{"formula": "Cd3SnS4", "sg": "P4/mmm", "xc": "HISS", "remark": "without LO-TO splitting", "highest phonon wavenumber at q = 0 (without LO–TO splitting) [cm^-1]": 271}
{"formula": "ordered Cd0.75Zn0.25Se0.25Te0.75", "sg": "R3m", "case": "(10-10) biaxial strain, ε = -0.75%", "xc": "GGA-PBEsol", "remark": "without LO-TO splitting", "highest phonon wavenumber at q = 0 (without LO–TO splitting) [cm^-1]": 215}
{"formula": "ordered Sn0.75Ge0.25Se", "sg": "Pm", "case": "-2.25% strain applied along the [010] axis", "xc": "r²SCAN+rVV10", "remark": "without LO-TO splitting", "highest phonon wavenumber at q = 0 (without LO–TO splitting) [cm^-1]": 213}
{"formula": "PtMoS3Te", "sg": "P3m1", "xc": "rVV10", "remark": "without LO-TO splitting", "highest phonon wavenumber at q = 0 (without LO–TO splitting) [cm^-1]": 324}
{"formula": "PdSi2", "sg": "Fm-3m", "case": "in the unit cell of NiSi2", "xc": "GGA-PBEsol", "remark": "without LO-TO splitting", "highest phonon wavenumber at q = 0 (without LO–TO splitting) [cm^-1]": 391}
{"formula": "NaYB4H16", "sg": "C2221", "xc": "r²SCAN", "remark": "without LO-TO splitting", "highest phonon wavenumber at q = 0 (without LO–TO splitting) [cm^-1]": 2583}
{"formula": "CO2", "sg": "Pnma", "case": "at 1 GPa", "xc": "HSE06+D3", "remark": "without LO-TO splitting", "highest phonon wavenumber at q = 0 (without LO–TO splitting) [cm^-1]": 2486, "measured": "CO2 (alpha-CO2 (cubic), Pa-3): highest zone-centre phonon = 2344 cm⁻¹ (film, 65 K, infrared transmission spectroscopy)"}
{"formula": "TaSr3O6", "sg": "P21/c", "xc": "r²SCAN", "remark": "has imaginary modes; without LO-TO splitting", "highest phonon wavenumber at q = 0 (without LO–TO splitting) [cm^-1]": 735}
{"formula": "H2CdO2", "sg": "Cm", "xc": "GGA-PBEsol", "remark": "without LO-TO splitting", "highest phonon wavenumber at q = 0 (without LO–TO splitting) [cm^-1]": 3643, "measured": "H2CdO2 (P-3m1): highest zone-centre phonon = 3607 cm⁻¹ (powder, infrared absorption)"}
{"formula": "Cu2PO4", "sg": "P-1", "xc": "r²SCAN", "remark": "without LO-TO splitting", "highest phonon wavenumber at q = 0 (without LO–TO splitting) [cm^-1]": 1154}
{"formula": "ScGa3O6", "sg": "P-6m2", "xc": "SevenNet-l3i5 (machine-learned potential)", "remark": "without LO-TO splitting", "highest phonon wavenumber at q = 0 (without LO–TO splitting) [cm^-1]": 721}
{"formula": "Ni3Ti2ZrSi3", "sg": "P3m1", "case": "(0001) biaxial strain, ε = +3%", "xc": "r²SCAN", "remark": "without LO-TO splitting", "highest phonon wavenumber at q = 0 (without LO–TO splitting) [cm^-1]": 359}
{"formula": "Pb3Li14Cs2O14", "sg": "Immm", "xc": "r²SCAN", "remark": "without LO-TO splitting", "highest phonon wavenumber at q = 0 (without LO–TO splitting) [cm^-1]": 664}
{"formula": "ordered GaAs0.75Sb0.25", "sg": "P3m1", "xc": "GGA-PBEsol", "remark": "without LO-TO splitting", "highest phonon wavenumber at q = 0 (without LO–TO splitting) [cm^-1]": 259}
{"formula": "TaTl2RbSe4", "sg": "I-42m", "xc": "PET-OMat-S (machine-learned potential)", "remark": "without LO-TO splitting", "highest phonon wavenumber at q = 0 (without LO–TO splitting) [cm^-1]": 264}
{"formula": "ordered CrS1.5Se0.5", "sg": "P3m1", "case": "at 2 GPa", "xc": "PET-MAD-S 1.6+D3(BJ) (machine-learned potential)", "remark": "without LO-TO splitting", "highest phonon wavenumber at q = 0 (without LO–TO splitting) [cm^-1]": 512}
{"formula": "SnRaF6", "sg": "R-3", "case": "at 3 GPa", "xc": "GGA-PBEsol", "remark": "without LO-TO splitting", "highest phonon wavenumber at q = 0 (without LO–TO splitting) [cm^-1]": 561}
{"formula": "BiAlBa2O6", "sg": "Fm-3m", "xc": "MACE-MPA-0 (machine-learned potential)", "remark": "without LO-TO splitting", "highest phonon wavenumber at q = 0 (without LO–TO splitting) [cm^-1]": 589}
{"formula": "ordered YPd2Sn0.5Si1.5", "sg": "Amm2", "case": "in the unit cell of Y2Mn4SnSi3", "xc": "PET-OMat-S (machine-learned potential)", "remark": "without LO-TO splitting", "highest phonon wavenumber at q = 0 (without LO–TO splitting) [cm^-1]": 450}
{"formula": "ordered Cd0.5Hg0.25Zn0.25Te", "sg": "Pmm2", "xc": "r²SCAN", "remark": "without LO-TO splitting", "highest phonon wavenumber at q = 0 (without LO–TO splitting) [cm^-1]": 170}
{"formula": "Ca2(O2)F2", "sg": "C2/m", "xc": "r²SCAN", "remark": "without LO-TO splitting", "highest phonon wavenumber at q = 0 (without LO–TO splitting) [cm^-1]": 896}
{"formula": "Sc2ZrIn", "sg": "P4/mmm", "case": "+2% biaxial strain in the (001) plane", "xc": "GGA-PBEsol", "remark": "without LO-TO splitting", "highest phonon wavenumber at q = 0 (without LO–TO splitting) [cm^-1]": 216}
{"formula": "SnCaBaSb2", "sg": "Cmc21", "case": "in the unit cell of BaCaZnSb2", "xc": "SevenNet-0 (machine-learned potential)", "remark": "without LO-TO splitting", "highest phonon wavenumber at q = 0 (without LO–TO splitting) [cm^-1]": 158}
{"formula": "ordered Al0.25Ga0.75P", "sg": "P3m1", "xc": "HSE06", "remark": "without LO-TO splitting", "highest phonon wavenumber at q = 0 (without LO–TO splitting) [cm^-1]": 455}
{"formula": "Mo3HfC2N2", "sg": "R-3m", "xc": "PET-OMat-S (machine-learned potential)", "remark": "without LO-TO splitting", "highest phonon wavenumber at q = 0 (without LO–TO splitting) [cm^-1]": 648}
{"formula": "Mg3Ni6V2Ta", "sg": "Cmmm", "xc": "GGA-PBEsol", "remark": "without LO-TO splitting", "highest phonon wavenumber at q = 0 (without LO–TO splitting) [cm^-1]": 362}
{"formula": "BiIn2SbTe4", "sg": "P2/m", "xc": "SOGGA", "remark": "without LO-TO splitting", "highest phonon wavenumber at q = 0 (without LO–TO splitting) [cm^-1]": 119}
{"formula": "YScGe2", "sg": "Amm2", "xc": "HSE06", "remark": "without LO-TO splitting", "highest phonon wavenumber at q = 0 (without LO–TO splitting) [cm^-1]": 238}
{"formula": "In3Pt2RhMg3", "sg": "P-62m", "xc": "GGA-PBEsol", "remark": "without LO-TO splitting", "highest phonon wavenumber at q = 0 (without LO–TO splitting) [cm^-1]": 254}
{"formula": "TiRhMnSe4", "sg": "Cm", "xc": "r²SCAN", "remark": "without LO-TO splitting", "highest phonon wavenumber at q = 0 (without LO–TO splitting) [cm^-1]": 319}
{"formula": "Pt3Ni", "sg": "Pmmm", "case": "in the unit cell of NiCu3", "xc": "MACE-MPA-0 (machine-learned potential)", "remark": "without LO-TO splitting", "highest phonon wavenumber at q = 0 (without LO–TO splitting) [cm^-1]": 329}
{"formula": "MoNd2O6", "sg": "I41/acd", "xc": "r²SCAN", "remark": "without LO-TO splitting", "highest phonon wavenumber at q = 0 (without LO–TO splitting) [cm^-1]": 917}